At the r2SCAN level, Sc6ReO12 (space group R-3, rhombohedral) shows an energy offset ΔE to the next same-spin valence band of 2.05 eV.
According to r2SCAN, double perovskite Ca2AlNbO6 (at 600 kelvin) has an ω at 50% κph accumulation of 92 cm-1 and an ω at 90% κph accumulation of 376 cm-1.
According to HSE06, silicon on the oxygen site in a-O60Y40 (remark: this method missed its lab check; a learned potential made the glass; often inside a band) has a σ[ε_vert(0→-1) − E_VBM] over sites of 0.22 eV.
According to r2SCAN, Mn3FeIr4 (space group Pmmm, orthorhombic) has a product of resistivity and electron mean free path along the least favourable axis of 13.6 ×10⁻¹⁶ Ω m² and a transport spin polarisation of -19 %.
At the MEAM (force field) level, hcp copper shows a volume per atom of 11.8 Å³ per atom. In experiments on Cu (Fm-3m), the volume is 11.81 Å³/atom (diffraction).
At the MEAM (force field) level, CuPt4 (space group I4/m, tetragonal) ((001) biaxial strain, ε∥ = +1.6%, ε⊥ = 0) shows a min. optical phonon freq. at Γ (imag. as negative) of 91.98 cm-1.
According to MACE-MPA-0 (machine-learned potential), W3Mo3Ni2 (space group P4mm, tetragonal) has a min. optical phonon freq. at Γ (imag. as negative) of 88.41 cm-1.
According to r²SCAN+rVV10, Al(001) on Nb-terminated NbB2(0001) has an ideal work of separation (W_sep) of 4.47 J/m^2, a work of adhesion (capped at twice the metal surface energy) of 2.39 J/m^2, an equilibrium wetting angle θeq of 0 deg and an interfacial separation of 2.19 Å.